Simulation summary

formula	symmetry	system	theory	remark	result	experiment
amorphous Al65Na35 oxide	-	-	r²SCAN+rVV10	a learned potential made the glass; this method failed its lab check; its conductivities tend to be low	κ$_{AF}$(300 K) 1.07 W m⁻¹ K⁻¹; α(300 K) 0.474 mm²/s	-
Mg3ZnIn	C2/m	-	DFT (r2SCAN)	-	elastic stiffness C46 -0.3 GPa	-
CsKPuCl$_{6}$	P$\bar{3}$1c	-	r²SCAN+rVV10 shifted to the HSE06 gap	-	refractive index at 589 nm (E ⊥ c) 1.66; refractive index along the c axis at 589 nm 1.63	-
AgBiS$_{2}$	P$\bar{4}$m2	-	hybrid DFT (HSE06)	-	calculated E$_{g}$ 0.52 eV	AgBiS2 (alloy, Fm-3m): band gap 0.98 eV (295 K, UV-Vis-NIR absorption)
TiNbZn2	P4/mmm	-	DFT (r2SCAN)	-	bulk modulus B 132 GPa	-
La$_{12}$Ru$_{6}$Bi	Im$\bar{3}$	-	DFT (r2SCAN)	-	Bi 6s orbital occupancy per atom 1.7; Bi 6s-band center vs. E$_{F}$ (occupied states) -10.70 eV; Bi 6p orbital occupancy per atom 3.7; Bi 6p-band center vs. E$_{F}$ (occupied states) -2.31 eV	-
HfVP	Pnma	-	the Boltzmann equation for a metal (r²SCAN, scaled by Ziman's formula, with PBEsol's spin-orbit correction)	-	electrical resistivity due to phonon scattering at 77 K in the Ziman approximation, using r2SCAN with any correction for spin-orbit interaction 4.59 μΩ-cm	-
Hg3SnSe2Te2	P4mm	-	DFT (r2SCAN)	-	density of states within about 0.2 eV of the Fermi energy 0.381 states/eV per atom	-
Sr$_{3}$Y$_{8}$CuF$_{32}$	Cm	compare: mixture	RPBE	-	volume calculated with the RPBE functional 14.97 A^3/atom; ΔE$_{f}$ (RPBE) -3.747 eV atom⁻¹; RPBE max. site moment 0.69 μ_B	-
HfNi$_{2}$Rh	P4/mmm	-	DFT (PBEsol)	-	incompressibility 216 GPa	-
TiNi2Cu	I4/mmm	-	DFT (r2SCAN)	-	plasma frequency 4.35 eV; root-mean-square Fermi velocity 4.48 ×10⁵ m/s; bulk resistivity × electron mean free path 12.3 ×10⁻¹⁶ Ω m²; lowest plasma frequency ω$_{p}$ 3.96 eV; maximum plasma frequency 5.04 eV; figure of merit ρλ along the optimal transport axis 9.06 ×10⁻¹⁶ Ω m²	-
C$_{18}$H$_{32}$Cl$_{2}$N$_{2}$O$_{4}$	P$\bar{1}$	-	r²SCAN+rVV10	-	elastic stiffness C44 8.9 GPa; elastic stiffness C55 7.7 GPa; elastic stiffness C66 4.4 GPa; elastic stiffness C14 1.5 GPa; elastic stiffness C15 -0.2 GPa; elastic stiffness C16 -1.4 GPa	-
CaLa$_{4}$Si$_{3}$O$_{13}$	P6$_{3}$	-	DFT (r2SCAN)	-	ΔE(VB1–VB2) 0.14 eV	-
Ca$_{2}$PdF$_{6}$	P4$_{2}$/mnm	-	DFT (r2SCAN)	-	mean atomic spin moment of palladium including its induced spin density 2 μ_B	-
Zn6S3Se2Te	P3m1	-	Stillinger-Weber (force field)	without LO-TO splitting	top zone-centre optical mode 449 cm-1	-
RuBr$_{3}$	P6$_{3}$/mcm	-	r²SCAN+rVV10	-	Ru local moment 0.17 μ_B	RuBr3 (BiI3-type honeycomb, R-3): ordered moment 0.74 μB (for Ru, 3 K, neutron powder diffraction)
AuPb$_{3}$	Pm$\bar{3}$m	-	DFT (r2SCAN)	-	shear modulus μ 8 GPa; Young's modulus of elasticity 23 GPa	-
Sr2Ni(SeO3)3	P-1	at 300 K	r²SCAN+U	-	a-axis lattice thermal conductivity of a single 100 nm grain 1.0 W m⁻¹ K⁻¹; lattice thermal conductivity κ$_{L}$ of an individual 100 nm crystallite along the b axis 0.97 W m⁻¹ K⁻¹; lattice thermal conductivity κ$_{L}$ of an individual 100 nm crystallite along the c axis 1.2 W m⁻¹ K⁻¹	-
CdGa4As4Se	R3m	-	r²SCAN+rVV10	-	atomic volume 23.5 A^3/atom	-
Bi$_{2}$MgMnO$_{6}$	P2$_{1}$/c	-	hybrid DFT (HSE06)	-	maximum absolute local magnetic moment on Mn (atomic-sphere integration) 2.62 μ_B	-
Ta$_{3}$CuAl$_{2}$C	Fd$\bar{3}$m	-	DFT (r2SCAN)	-	interband part of Im ε(ω) at a photon energy of 0.5 eV 57; interband part of Im ε(ω) at a photon energy of 0.75 eV 40; interband part of Im ε(ω) at a photon energy of 1 eV 41; interband part of Im ε(ω) at a photon energy of 1.25 eV 37; interband part of Im ε(ω) at a photon energy of 1.5 eV 33; interband part of Im ε(ω) at a photon energy of 2 eV 16	-
Sr5As2	C2/c	-	r²SCAN+rVV10	-	minimum Sr–As interatomic distance 3.14 Å	-
FeAl$_{5}$	Pmma	-	DFT (r2SCAN)	-	T$_{ord}$ (mean field) 217 K; spin wave (SW) bandwidth W$_{SW}$ 293 meV; speed of the fastest magnons 66 km s⁻¹	-
Zr$_{3}$Ni$_{8}$Al	R3m	-	DFT (r2SCAN)	-	shortest Ni–Ni distance 2.39 Å; minimum Ni–Al interatomic distance 2.68 Å; minimum Zr–Ni interatomic distance 2.72 Å	-